DFT results

D03 Fe3Ga (Fm-3m) by PBEsol+SOC -> magnetic moment 1.5 μ_B/atom
Be₃Ni (Pm-3m, No. 221) by r2SCAN -> magnetic moment 0.0 μ_B/atom
Eu₂P₂Zn (Cmc2₁, No. 36) by r2SCAN -> magnetic moment 2.8 μ_B/atom
ThPd3 (Pm-3m) by r2SCAN -> magnetic moment 0.0 μ_B/atom
CaRuN3 (P2/m) by r2SCAN -> magnetic moment 0.0 μ_B/atom
AlCr₂GaV₂ (P3m1, No. 156) by r2SCAN -> magnetic moment 0.3 μ_B/atom
CuBeAuGeTe4 (I-4) by HSE06+D3 -> magnetic moment 0.0 μ_B/atom
AmBaO₆SbSr (P-1, No. 2) by r2SCAN -> magnetic moment 0.6 μ_B/atom
Fe₃Sn (P6₃/mmc, No. 194), biaxially strained by +1% in the (10-10) plane by HSEsol -> magnetic moment 2.1 μ_B/atom; vs measured: unstrained Fe3Sn (P63/mmc): saturation moment per atom = 1.7 μB (single crystal, 2 K, SQUID magnetometry)
Ge₄S₆Si (Cc, No. 9) by r²SCAN+rVV10 -> magnetic moment 0.0 μ_B/atom
CsCoUSe3 (P21/m) by r²SCAN+rVV10 -> magnetic moment 0.0 μ_B/atom
D022 Pd₃V (I4/mmm, No. 139), biaxially strained by -2% in the (001) plane by AM05+SOC -> magnetic moment 0.1 μ_B/atom
B₄Fe₃ (Immm, No. 71) by HSE06 -> magnetic moment 0.8 μ_B/atom
Ga₈MnMo (Pm-3m, No. 221) by r2SCAN -> magnetic moment 0.1 μ_B/atom
body-centered cubic F₆S by optB86b-vdW -> magnetic moment 0.0 μ_B/atom
Au₂RuSe₃ (P1, No. 1) by r²SCAN+rVV10 -> magnetic moment 0.0 μ_B/atom
CaNi₄O₆ (Cmcm, No. 63) by r2SCAN -> magnetic moment 0.0 μ_B/atom
CuNi₂Pd₈ (C2/m, No. 12) by r2SCAN -> magnetic moment 0.4 μ_B/atom
FePdCu2 (P4mm), +2% uniaxial strain along [100] by PBEsol -> magnetic moment 0.7 μ_B/atom
AgF₁₂V₂ (P-1, No. 2) by r²SCAN+rVV10 -> magnetic moment 0.1 μ_B/atom
Co₄GeMn₃ (Fmmm, No. 69) by PBEsol (remark: doubtful: it relaxed to a cell whose proportions differ from the given one's by over 8%) -> magnetic moment 1.6 μ_B/atom
Ge₂O₁₃Rb₃U₃ (P-62c, No. 190) by r²SCAN+U -> magnetic moment 0.0 μ_B/atom
AsNpS (P4/nmm, No. 129), biaxially strained by +1.5% in the (001) plane by r²SCAN+SOC -> magnetic moment 1.2 μ_B/atom
CaCdO₄V (Cm, No. 8) by LDA -> magnetic moment 0.1 μ_B/atom
NaMn3Cl8 (C2/m) by r²SCAN+rVV10 (remark: the magnetic order is undecided) -> magnetic moment 0.5 μ_B/atom
Br₆NpRbV (P-31c, No. 163) by r²SCAN+U -> magnetic moment 0.8 μ_B/atom
BeH₄K₂ (Pnma, No. 62) by r2SCAN -> magnetic moment 0.0 μ_B/atom
EuHgPb (P6₃mc, No. 186), (10-10) facet, slab thickness = 8.6 Å by HSE06 -> magnetic moment 2.4 μ_B/atom
HgTaS2 (R-3m) by r²SCAN+rVV10 -> magnetic moment 0.0 μ_B/atom
NiO₃Zr (R-3, No. 148), biaxially strained by +0.5% in the (10-10) plane by r²SCAN+rVV10 -> magnetic moment 0.4 μ_B/atom
V3Mn2Fe (P4/mmm) by r2SCAN -> magnetic moment 0.2 μ_B/atom
InIrO4 (P2/c) by r2SCAN -> magnetic moment 0.0 μ_B/atom